Computed values

Compound  Space group  System  observed  Method  Remark  Result
Sr2Bi2O2S3  C2/m  -  -  r²SCAN + spin-orbit coupling  -  intrinsic Seebeck coefficient at 900 K 134 uV/K
monoclinic F6 Np1 Rb3  P21/c  -  -  DFT (r2SCAN)  -  VB1–VB2 splitting in the spin channel of the VBM 0.00 eV
amorphous Ge22Te55Se23  -  -  -  r²SCAN with HSE06's shift  a learned potential made the glass  refractive index n at λ = 1550 nm 3.642
tetragonal Co3 Si5(211)  I4/m  -  -  DFT (r2SCAN)  -  γ_surf 1.60 J m-2
orthorhombic Ru1 Se2 Y3(150)  Immm  -  -  DFT (r2SCAN)  -  E_vac − EF 3.16 eV
orthorhombic Eu1 Ge1 S4 Zn1  Fddd  -  a = 12.234, b = 20.398, c = 20.682 Å (296 K, diffraction, on the paper's own axes)  revPBE  -  unit cell dimension a 12.415 angstrom; cell length b 20.808 angstrom; length of lattice vector c 20.972 angstrom
Heusler Cu2MnSn  -  -  -  r²SCAN+DMFT at 600 K with a fixed double counting, paramagnetic  -  PM-state E_gap (DMFT) 0.0 eV; max. local √⟨m_z²⟩ (DMFT) 3.65 μB; maximum persistent local magnetic moment along one axis in the paramagnetic state (DMFT) 3.53 μB
hexagonal Er1 Tl1 Zn1  P63/mmc  -  -  DFT (r2SCAN)  -  volume 22.2 A^3/atom
monoclinic Bi1 Ge1 Se1 Te2  C2  -1% biaxial strain in the (001) plane  -  rVV10  -  total energy per atom referenced to zero strain 1.344 meV per atom; half-trace of the in-plane stress tensor (compression negative) -0.656 GPa
trigonal Cr2 Te3  P-31c  -  -  DFT (r2SCAN)  -  principal component of the electric field gradient at the tellurium site 9.28 ×10²¹ V/m²; ηQ(Te) 0.17
C14H12N2O4  P-1  -1.6% biaxial strain in the (001) plane  unstrained C14H12N2O4 (P-1): volume 9.58 Å³/atom (150 K, diffraction)  r²SCAN+rVV10  -  volume 9.0 A^3/atom
WMnAs2  Pmn21  -  -  DFT (r2SCAN)  -  magnetic moment per atom 0.77 Bohr magnetons per atom
cubic F6 Mn1 Rb2 V1  Fm-3m  -  -  hybrid DFT (HSE06)  -  largest magnitude of the magnetisation integrated over one Mn-centred atomic sphere 4.27 μB; largest magnitude of the magnetisation integrated over one V-centred atomic sphere 2.28 μB
trigonal Br3 Cs1 K2  P-3m1  -  -  DD-RSH-CAM  -  calculated smallest direct gap 7.500 eV
orthorhombic Mg1 N4 Ta2  Cmcm  holes  -  HSE06 + spin-orbit coupling  -  Seebeck coefficient at 900 K and a carrier concentration of 1e+18 cm⁻³ 612 uV/K; Seebeck coefficient at 900 K and a carrier concentration of 1e+19 cm⁻³ 418 uV/K; Seebeck coefficient at 900 K and a carrier concentration of 1e+20 cm⁻³ 247 uV/K; Seebeck coefficient at 900 K and a carrier concentration of 1e+21 cm⁻³ 141 uV/K
rhombohedral As2 Ba1 Zr1  R-3m  -  -  r²SCAN+rVV10  -  CIE L* 66; a* value 6; CIE 1976 b* coordinate 9; C* value in CIELAB color space 11